DFT results

## Sm2Be2GeO7 [P-421m]
DFT-r2SCAN results
bulk over shear modulus: 1.89
longitudinal sound speed: 6.75 km/s
transverse sound speed: 3.76 km/s
mean sound speed: 4.18 km/s
Debye temperature: 554 K
minimum lattice thermal conductivity: 1.6 W/(m K)

## Mg3Se2S [Immm]
DFT-r2SCAN results
bulk over shear modulus: 1.42
longitudinal sound speed: 6.04 km/s
transverse sound speed: 3.64 km/s
mean sound speed: 4.03 km/s
Debye temperature: 445 K
minimum lattice thermal conductivity: 1.0 W/(m K)

## SnGa2Sr3Si [Imm2]
DFT-r2SCAN results
remark: metallic, and in good metals electrons carry most of the heat
bulk over shear modulus: 1.35
longitudinal sound speed: 4.38 km/s
transverse sound speed: 2.67 km/s
mean sound speed: 2.95 km/s
Debye temperature: 286 K
minimum lattice thermal conductivity: 0.57 W/(m K)

## Al3PdSc3Ge2 [P-62m]
DFT-r2SCAN results
remark: metallic, and in good metals electrons carry most of the heat
bulk over shear modulus: 1.55
longitudinal sound speed: 6.41 km/s
transverse sound speed: 3.78 km/s
mean sound speed: 4.19 km/s
Debye temperature: 480 K
minimum lattice thermal conductivity: 1.2 W/(m K)

## Ni5Nb3Sb5 [C2]
DFT-r2SCAN results
bulk over shear modulus: 1.92
longitudinal sound speed: 5.21 km/s
transverse sound speed: 2.89 km/s
mean sound speed: 3.22 km/s
Debye temperature: 355 K
minimum lattice thermal conductivity: 0.84 W/(m K)

## ZrPdZn2 [Pmmn]
DFT-r2SCAN results
remark: metallic, and in good metals electrons carry most of the heat
bulk over shear modulus: 3.07
longitudinal sound speed: 4.57 km/s
transverse sound speed: 2.18 km/s
mean sound speed: 2.45 km/s
Debye temperature: 290 K
minimum lattice thermal conductivity: 0.79 W/(m K)

## CuPt4Mg5 [P4/mmm]
DFT-r2SCAN results
remark: metallic, and in good metals electrons carry most of the heat
bulk over shear modulus: 2.09
longitudinal sound speed: 4.34 km/s
transverse sound speed: 2.35 km/s
mean sound speed: 2.62 km/s
Debye temperature: 314 K
minimum lattice thermal conductivity: 0.81 W/(m K)

## Zr3NiIr2GaAl2 [Amm2]
DFT-r2SCAN results
remark: metallic, and in good metals electrons carry most of the heat
bulk over shear modulus: 2.46
longitudinal sound speed: 5.29 km/s
transverse sound speed: 2.71 km/s
mean sound speed: 3.04 km/s
Debye temperature: 354 K
minimum lattice thermal conductivity: 0.91 W/(m K)

## Al2GaZnSr [I4mm]
DFT-r2SCAN results
remark: metallic, and in good metals electrons carry most of the heat
bulk over shear modulus: 1.18
longitudinal sound speed: 5.51 km/s
transverse sound speed: 3.47 km/s
mean sound speed: 3.82 km/s
Debye temperature: 416 K
minimum lattice thermal conductivity: 0.93 W/(m K)

## ordered Mg0.75Hg0.25O [Pmn2_1]
DFT-r2SCAN results
bulk over shear modulus: 3.09
longitudinal sound speed: 5.59 km/s
transverse sound speed: 2.66 km/s
mean sound speed: 2.99 km/s
Debye temperature: 378 K
minimum lattice thermal conductivity: 1.1 W/(m K)

## Sc4SiPSe2 [P2/m]
DFT-r2SCAN results
remark: metallic, and in good metals electrons carry most of the heat
bulk over shear modulus: 1.47
longitudinal sound speed: 6.38 km/s
transverse sound speed: 3.81 km/s
mean sound speed: 4.22 km/s
Debye temperature: 462 K
minimum lattice thermal conductivity: 1.1 W/(m K)

## Zr2S3 [P2_1/m]
DFT-r2SCAN results
remark: metallic, and in good metals electrons carry most of the heat
bulk over shear modulus: 1.75
longitudinal sound speed: 5.09 km/s
transverse sound speed: 2.90 km/s
mean sound speed: 3.22 km/s
Debye temperature: 346 K
minimum lattice thermal conductivity: 0.79 W/(m K)

## Sn3Ru4Zr [I4/mmm]
DFT-r2SCAN results
remark: metallic, and in good metals electrons carry most of the heat
bulk over shear modulus: 2.32
longitudinal sound speed: 5.42 km/s
transverse sound speed: 2.84 km/s
mean sound speed: 3.18 km/s
Debye temperature: 371 K
minimum lattice thermal conductivity: 0.95 W/(m K)

## Hf4Sb3 [I-43d]
DFT-r2SCAN results
remark: metallic, and in good metals electrons carry most of the heat
bulk over shear modulus: 1.85
longitudinal sound speed: 4.15 km/s
transverse sound speed: 2.33 km/s
mean sound speed: 2.59 km/s
Debye temperature: 274 K
minimum lattice thermal conductivity: 0.62 W/(m K)

## SrPdP6 [C2/m]
DFT-r2SCAN results
bulk over shear modulus: 1.82
longitudinal sound speed: 4.71 km/s
transverse sound speed: 2.65 km/s
mean sound speed: 2.95 km/s
Debye temperature: 315 K
minimum lattice thermal conductivity: 0.72 W/(m K)

## Mn9Nb2Y [C2/m]
DFT-r2SCAN results
remark: metallic, and in good metals electrons carry most of the heat
bulk over shear modulus: 1.08
longitudinal sound speed: 5.22 km/s
transverse sound speed: 3.36 km/s
mean sound speed: 3.69 km/s
Debye temperature: 438 K
minimum lattice thermal conductivity: 1.1 W/(m K)

## CaInGa [P63mc]
DFT-r2SCAN results
remark: metallic, and in good metals electrons carry most of the heat
bulk over shear modulus: 1.21
longitudinal sound speed: 4.49 km/s
transverse sound speed: 2.81 km/s
mean sound speed: 3.10 km/s
Debye temperature: 320 K
minimum lattice thermal conductivity: 0.68 W/(m K)

## Au2AgCuZr2Mg2 [P-4m2]
DFT-r2SCAN results
remark: metallic, and in good metals electrons carry most of the heat
bulk over shear modulus: 2.96
longitudinal sound speed: 4.30 km/s
transverse sound speed: 2.08 km/s
mean sound speed: 2.33 km/s
Debye temperature: 265 K
minimum lattice thermal conductivity: 0.68 W/(m K)

## C-type thulium oxide
DFT-r2SCAN results
bulk over shear modulus: 2.21
longitudinal sound speed: 5.39 km/s
transverse sound speed: 2.86 km/s
mean sound speed: 3.20 km/s
Debye temperature: 395 K
minimum lattice thermal conductivity: 1.1 W/(m K)
measured: longitudinal speed of sound = 5.008 km/s (Mn2O3 type, polycrystal, 293 K, 96% dense, resonance), transverse speed of sound = 2.715 km/s (Mn2O3 type, polycrystal, 293 K, 96% dense, resonance), mean speed of sound = 3.03 km/s (polycrystal, 96% dense), Debye temperature = 365.6 K (Mn2O3 type, polycrystal, 293 K, from elastic constants, 96% dense)

## Ta2Th2O9 [C222_1]
DFT-r2SCAN results
bulk over shear modulus: 2.46
longitudinal sound speed: 5.58 km/s
transverse sound speed: 2.86 km/s
mean sound speed: 3.21 km/s
Debye temperature: 407 K
minimum lattice thermal conductivity: 1.1 W/(m K)

## Ga2ZnTe3Se [P1]
r2SCAN+rVV10 results
bulk over shear modulus: 1.64
longitudinal sound speed: 3.58 km/s
transverse sound speed: 2.08 km/s
mean sound speed: 2.30 km/s
Debye temperature: 225 K
minimum lattice thermal conductivity: 0.46 W/(m K)

## RuCoTe4 [P2_1/c]
DFT-r2SCAN results
remark: metallic, and in good metals electrons carry most of the heat
bulk over shear modulus: 1.37
longitudinal sound speed: 4.42 km/s
transverse sound speed: 2.68 km/s
mean sound speed: 2.97 km/s
Debye temperature: 315 K
minimum lattice thermal conductivity: 0.69 W/(m K)

## Ti2SrAs2O [P4/mmm]
DFT-r2SCAN results
remark: metallic, and in good metals electrons carry most of the heat
bulk over shear modulus: 2.75
longitudinal sound speed: 4.81 km/s
transverse sound speed: 2.38 km/s
mean sound speed: 2.67 km/s
Debye temperature: 297 K
minimum lattice thermal conductivity: 0.74 W/(m K)

## Al3Zr2Mg [R-3m]
DFT-r2SCAN results
remark: metallic, and in good metals electrons carry most of the heat
bulk over shear modulus: 1.17
longitudinal sound speed: 7.26 km/s
transverse sound speed: 4.59 km/s
mean sound speed: 5.05 km/s
Debye temperature: 569 K
minimum lattice thermal conductivity: 1.3 W/(m K)

## Ga2Rh2Y [P4/nmm]
DFT-r2SCAN results
remark: metallic, and in good metals electrons carry most of the heat
bulk over shear modulus: 4.60
longitudinal sound speed: 4.66 km/s
transverse sound speed: 1.92 km/s
mean sound speed: 2.17 km/s
Debye temperature: 248 K
minimum lattice thermal conductivity: 0.69 W/(m K)

## SrMg2Au2Zn2 [R-3m]
DFT-r2SCAN results
remark: metallic, and in good metals electrons carry most of the heat
bulk over shear modulus: 2.46
longitudinal sound speed: 3.54 km/s
transverse sound speed: 1.82 km/s
mean sound speed: 2.03 km/s
Debye temperature: 217 K
minimum lattice thermal conductivity: 0.51 W/(m K)

## Sc2CoNi [Fm-3m]
DFT-r2SCAN results
remark: metallic, and in good metals electrons carry most of the heat
bulk over shear modulus: 1.64
longitudinal sound speed: 5.93 km/s
transverse sound speed: 3.44 km/s
mean sound speed: 3.82 km/s
Debye temperature: 453 K
minimum lattice thermal conductivity: 1.1 W/(m K)

## GaAg2Sc [P6_3/mmc]
DFT-r2SCAN results
remark: metallic, and in good metals electrons carry most of the heat
bulk over shear modulus: 2.54
longitudinal sound speed: 4.49 km/s
transverse sound speed: 2.28 km/s
mean sound speed: 2.56 km/s
Debye temperature: 288 K
minimum lattice thermal conductivity: 0.72 W/(m K)

## AuRh3Zr4 [Imm2]
DFT-r2SCAN results
remark: metallic, and in good metals electrons carry most of the heat
bulk over shear modulus: 4.41
longitudinal sound speed: 4.62 km/s
transverse sound speed: 1.93 km/s
mean sound speed: 2.18 km/s
Debye temperature: 245 K
minimum lattice thermal conductivity: 0.67 W/(m K)

## Au3Rb3Cl8 [C2/c]
r2SCAN+rVV10 results
bulk over shear modulus: 2.98
longitudinal sound speed: 2.43 km/s
transverse sound speed: 1.17 km/s
mean sound speed: 1.32 km/s
Debye temperature: 130 K
minimum lattice thermal conductivity: 0.29 W/(m K)

## Sr2TcO4 [I4/mmm]
DFT-r2SCAN results
bulk over shear modulus: 1.83
longitudinal sound speed: 6.53 km/s
transverse sound speed: 3.67 km/s
mean sound speed: 4.08 km/s
Debye temperature: 505 K
minimum lattice thermal conductivity: 1.3 W/(m K)

## Zn3Ti2Hf3 [Immm]
DFT-r2SCAN results
remark: metallic, and in good metals electrons carry most of the heat
bulk over shear modulus: 2.18
longitudinal sound speed: 4.47 km/s
transverse sound speed: 2.38 km/s
mean sound speed: 2.66 km/s
Debye temperature: 304 K
minimum lattice thermal conductivity: 0.76 W/(m K)